Computed values

Q: What does r²SCAN shifted to the HSE06 gap give for Ag2ThF6 (Immm)?
A: The onset of direct absorption at 1 per μm is 5.38 eV, the calculated onset above band gap is 1.09 eV, the onset of direct absorption at 10 per μm is 6.85 eV, the direct absorption at 589 nm is 0.00 per μm and the efficiency of an ideal solar cell 0.5 μm thick by direct absorption is 0.0 %.

Q: What does HSE06 + spin-orbit coupling give for hole transport in Ba3InRhO6 (R-3c)?
A: The Seebeck coefficient at 600 K (doping 1e+18 per cm³) is 785 μV/K, the Seebeck coefficient at 600 K (doping 1e+19 per cm³) is 587 μV/K, the Seebeck coefficient at 600 K (doping 1e+20 per cm³) is 388 μV/K and the Seebeck coefficient at 600 K (doping 1e+21 per cm³) is 188 μV/K.

Q: What does HSE give for SrBe2PAs (I4mm)?
A: The calculated smallest direct gap is 1.428 eV and the hole mass (harmonic mean over directions) is 0.244 m_e.

Task: estimate the r²SCAN + spin-orbit coupling result for Li4Sr3Sb4 (Immm) (remark: The undoped crystal's own electrons and holes change the coefficient by 10 μV/K or more up to 10²⁰ per cm³ at 300 K, up to 10²¹ at 600 K and up to 10²¹ at 900 K, and the second set's often at heavier doping and lower temperature too. Those values, of which some even have their sign reversed, hang on the overlap, and on giving electrons and holes the same relaxation time. r2SCAN can close a real gap. HSE06 gives these bands no gap).
Answer: undoped Seebeck coefficient (a, 300 K) 34 μV/K, undoped Seebeck coefficient (a, 600 K) 63 μV/K, undoped Seebeck coefficient (a, 900 K) 80 μV/K, undoped Seebeck coefficient (b, 300 K) -25 μV/K, undoped Seebeck coefficient (b, 600 K) -44 μV/K and undoped Seebeck coefficient (b, 900 K) -58 μV/K

Task: estimate the r²SCAN result for a random alloy of Gd2Ti0.75Sn1.25O7 (Fd-3m).
Answer: mean nearest neighbour distances (Ti–O) 1.97 Å and mean nearest neighbour distances (Sn–O) 2.05 Å

Task: estimate the PBEsol+D3(BJ) result for InGaSe3 (R3m).
Answer: calculated band gap 0.25 eV

Task: estimate the r²SCAN result for Bi3Ni18AsS16 (I4/mmm).
Answer: electrons per atom (filled shells, Bi 6s) 1.9, band centre from the Fermi level (filled shells, Bi 6s) -11.24 eV, electrons per atom (filled shells, Bi 6p) 2.8, band centre from the Fermi level (filled shells, Bi 6p) -4.15 eV, electrons per atom (filled shells, Ni 3d) 8.8 and band centre from the Fermi level (filled shells, Ni 3d) -2.36 eV

Q: What does r²SCAN give for BiTiNbO6 (P1)?
A: The elastic constant (C11) is 186 GPa, the elastic constant (C12) is 78.3 GPa, the elastic constant (C13) is 102 GPa, the elastic constant (C22) is 170 GPa, the elastic constant (C23) is 71.9 GPa and the elastic constant (C33) is 224 GPa.

Q: What does r²SCAN give for Al5Ge (Cmmm)?
A: The absorption of a small sphere in water (400 to 700 nm) is 2.4 μm²/μm³ and the absorption of a small sphere in water (700 to 1350 nm) is 0.88 μm²/μm³.

Q: What does HSE06+D3 give for MnPSe3 (R-3) (remark: D3 may have made this false)?
A: The lattice constant a is 6.289 Å and the lattice constant c is 19.415 Å.
Experiment gives it a = 6.38 Å.

Task: estimate the GGA-PBEsol result for RuAl2 (I4/mmm).
Answer: shear modulus (Hill average) 127.1 GPa, Young's modulus (Hill average) 308.2 GPa, elastic constant C11 306.3 GPa, elastic constant C12 120.7 GPa, elastic constant C13 118.1 GPa and elastic constant C33 284.9 GPa

Q: What does DFT-LDA give for V_{O}^× (site 2 of 4) in Cu4In3GaO8 (P2/m) (32-atom cell, μi = μi(pure element)) (remark: doubtful: it includes the strain energy of another functional's geometry)?
A: The formation energy is 4.16 eV.